{"compound": "FrPu₂Cl₇ (francium plutonium chloride)", "space_group": "Cmmm, orthorhombic", "method": "r2SCAN+U", "energy of formation [eV per atom]": -2.42}
{"compound": "B1 hafnium carbide", "method": "HSE06 hybrid DFT", "energy of formation [eV per atom]": -1.02, "experimental value": "formation enthalpy = -230.1 kJ/mol, or -1.192 eV/atom (298 K)"}
{"compound": "CsY₃Cu₂Te₆ (cesium yttrium copper telluride)", "space_group": "C2/m, monoclinic", "method": "r2SCAN meta-GGA", "energy of formation [eV per atom]": -1.29}
{"compound": "NaLiP₂O₆", "space_group": "C2/c, monoclinic", "method": "r2SCAN meta-GGA", "energy of formation [eV per atom]": -2.42}
{"compound": "Rb2Cr2TiSe6", "space_group": "C2/m", "method": "r2SCAN+rVV10", "energy of formation [eV per atom]": -1.19}
{"compound": "NaSrLaBr₆ (sodium strontium lanthanum bromide)", "space_group": "P3, trigonal", "method": "RPA@r2SCAN", "energy of formation [eV per atom]": -2.32}
{"compound": "C18H24N6NiS4", "space_group": "C2", "method": "r2SCAN+rVV10", "energy of formation [eV per atom]": -0.04}
{"compound": "Mg₁₄GaSn intermetallic", "space_group": "Amm2, orthorhombic", "method": "r2SCAN meta-GGA", "energy of formation [eV per atom]": -0.02}
{"compound": "Y₅Sc₄Ga₄ intermetallic", "space_group": "I4/m, tetragonal", "method": "r2SCAN meta-GGA", "energy of formation [eV per atom]": -0.48}
{"compound": "K₂Fe(AsO₄)₂", "space_group": "P3̄, trigonal", "method": "r2SCAN+U", "energy of formation [eV per atom]": -1.62}
{"compound": "NiSc₂S₄ (nickel scandium sulfide)", "space_group": "Fd3̄m, cubic", "method": "PET-OMat-S (machine-learned potential)", "remark": "not the ground state", "energy of formation [eV per atom]": -1.35}
{"compound": "SiP (silicon phosphide)", "space_group": "R3m, rhombohedral", "method": "r2SCAN+rVV10", "energy of formation [eV per atom]": -0.17, "experimental value": "SiP (Cmc21): formation enthalpy = -62 kJ/mol (298 K, relative to white phosphorus)"}
{"compound": "SrSn₂O₃ (strontium tin oxide)", "space_group": "Pcca, orthorhombic", "method": "r2SCAN+rVV10", "energy of formation [eV per atom]": -2.00}
{"compound": "tetragonal zirconia", "method": "DFT-LDA", "remark": "doubtful: it includes the strain energy of another functional's geometry", "energy of formation [eV per atom]": -3.85, "experimental value": "ZrO2 (baddeleyite, P21/c): formation enthalpy = -258.2 kcal/mol, or -3.732 eV/atom"}
{"compound": "CeSn3", "space_group": "Pm-3m", "method": "vdW-DF2", "energy of formation [eV per atom]": -0.38, "experimental value": "formation enthalpy = -234 kJ/mol (by direct calorimetry)"}
{"compound": "LaPtGe₂ (lanthanum platinum germanide)", "space_group": "Cmcm, orthorhombic", "method": "r2SCAN meta-GGA", "energy of formation [eV per atom]": -1.01}